First-principles data

Zr2IrCu (space group #225) / r²SCAN / nearest-neighbour Zr–Cu distance: 2.84 Å / nearest-neighbour Zr–Ir distance: 2.84 Å
Zr2S3 (space group C2/m) / r²SCAN / formation energy from the elements: -1.90 eV atom⁻¹
Mg3Ag2In (space group #123) / PBEsol / bulk modulus: 61 GPa
Zr4NiGaN2 (space group #187) / PBEsol / near-Fermi-level density of states (DOS, window half-width ≈ 0.2 eV): 0.678 states/eV per atom
La2NiRu3 (space group #166) / r²SCAN / volume per atom: 18.2 Å^3/atom
CaLaPdZn (space group #216) / PBEsol (remark: without LO-TO splitting) / highest phonon wavenumber at q = 0 (without LO–TO splitting): 178 cm-1
Ba4Pt2Ga3 (space group C2/m) / r²SCAN / free-carrier plasma energy without interband screening: 2.72 eV / smallest principal Drude plasma energy ħω_p: 1.95 eV / lowest volume plasmon energy E_p: 9.80 eV / Q_LSP (−ε′/ε″) at 633 nm: 0.34 / absorptance averaged over the solar spectrum in the opaque limit: 45 % / fraction of daylight transmitted by a 10-nm-thick film: 38 %
CsCu3O2 (space group #164), absolute temperature 300 K / r²SCAN / lattice contribution to the thermal conductivity along a within one grain of size 100 nm: 1.5 W m⁻¹ K⁻¹ / phonon thermal conductivity in the b direction inside one 100 nm grain: 1.5 W m⁻¹ K⁻¹ / lattice thermal conductivity κ_L of an individual 100 nm crystallite along the c axis: 0.41 W m⁻¹ K⁻¹
Er3Si5 contact to AlAs(110) / r²SCAN / interface energy E_int: 0.36 J m-2
francisite-type BiCu3O2(SeO3)2I / r2SCAN+rVV10 shifted to the HSE06 gap / a-axis refractive index at 589 nm: 2.39 / refractive index along the b axis at 589 nm: 2.31 / index of refraction along c at a wavelength of 589 nm: 2.20
CuSnGeO5 (space group C2/c), on the lattice of CdSnGeO5 / PBEsol / largest atomic spin magnetic moment: 0.591 μB
Sr2ZnN2 (space group #139), N_{Zn} / HSE06 / transition level (+3/+1) above E_v: 0.53 eV / transition level (+3/+1) below E_c: 1.14 eV
HfMo2CN2 (space group #107) / MACE-MPA-0 (machine-learned potential) / formation energy from the elements: -0.74 eV atom⁻¹
Sr2PdHfO6 (space group #14) / r²SCAN / m_e* (⊥ ab): 0.42 m0 / electron effective mass along [100]: 0.62 m0 / effective electron mass in the b direction: 0.64 m0
BaZr(BO3)2 (space group R-3), K on Ba's site, in the growth that favours it most / r2SCAN with HSE06 band edges (remark: further charges may be stable) / E_form (E_F at midgap): -0.38 eV
LiAl3Si6 (space group Pmma), (001) surface / r²SCAN / specific surface energy: 0.83 J m-2
TiSn3O8 (space group #71), N_{O}, site multiplicity 4, Wyckoff letter h, frac. coords 0 0.2 0.5 / r2SCAN with HSE06 band edges / zero-phonon transition energy for hole capture by the q = -1 defect: 2.30 eV / relaxation energy E_rel (hole capture, initial charge -1): 0.94 eV / mean phonon energy ħω for hole capture at q = -1: 55 meV / lower bound on the Huang–Rhys factor S for hole capture in charge state -1: 16.9 / classical barrier for nonradiative hole capture in charge state -1: 0.50 eV / vertical emission energy for radiative hole capture by the -1 state: 1.37 eV
La6Ge3I5 (space group #12) / r2SCAN+rVV10 / volume per atom: 36.2 Å^3/atom; vs experiment: volume 35.78 Å³/atom (diffraction)
Cu2TiTe3 (space group #12), F_{Te}, 4i site, fractional coordinates 0.42, 0, 0.64, growth regime where this defect forms most readily / r2SCAN with HSE06 band edges (remark: further charges may be stable) / formation energy (charge +1, Fermi level at VBM): 1.51 eV / formation energy (charge 0, Fermi level at VBM): 1.65 eV
TaSi2 (space group #70) / SevenNet-0 (machine-learned potential) / volume per atom: 14.8 Å^3/atom; vs experiment: TaSi2 (P6422): volume 14.47 Å³/atom (diffraction)
RbTm5TeS7 (space group #8) / r2SCAN+rVV10 / ρ: 5.81 g/cm^3 / formation energy ΔE_cp relative to the most competing phases: 22 meV per atom
non-crystalline silicon-hydrogen (81 at.% Si and 19 at.% H, 2.269 g/cm3) / r2SCAN with HSE06's shift (remark: a learned potential made the glass; this method failed a lab check: refractive index) / RI at 633 nm: 3.955
CrF6 (space group R-3), at 1 GPa / r2SCAN+rVV10 (remark: doubtful) / length of lattice vector a: 4.660 Å / cell parameter along the c axis: 12.80 Å / volumetric strain: -4.756 %
Be2Zn2TeSe3 (space group #6), under biaxial strain of -2% in the (100) plane / r²SCAN / computed VBM–CBM gap: 1.81 eV
Ca3(BO3)P (space group #194) / r²SCAN / conduction-band effective mass parallel to the ab plane: 0.76 m0 / c-axis electron effective mass: 2.3 m0
Sr2CoUO6 (space group P21/c), at 600 K / r2SCAN+U / median MFP of heat-carrying phonons: 8.5 nm / median heat-carrier speed: 2.7 km/s / median τ_ph (heat carriers): 2.9 ps
Ni3B (space group #63) / r²SCAN (remark: without LO-TO splitting) / highest phonon wavenumber at q = 0 (without LO–TO splitting): 603 cm-1
C6H6ClCuNO3 (space group #2) / r2SCAN+rVV10 / net spin moment: 0.00 μB/atom
MnNiPd3 (space group #63) / r²SCAN / abs(C_Q) for Ni: 22.4 MHz / frequency of the uppermost Ni NQR line: 11.3 MHz
Cu2S (space group #62) / r²SCAN / Bader volume averaged over Cu sites: 12.9 Å3 / Bader volume averaged over S sites: 19.7 Å3
Zr8O3N (space group #12), (11-1)-oriented surface, terminated by 2 Zr over 2 O and, on the other side, terminated by 2 Zr over ON / r²SCAN / surface energy averaged over both terminations: 1.63 J m-2 / tensile surface stress averaged over both faces and all in-plane directions: 2.3 N/m
Zr3RhC (space group #63) / r²SCAN / elastic constant C44: 32.9 GPa / elastic constant C55: 73.9 GPa / elastic constant C66: 76.7 GPa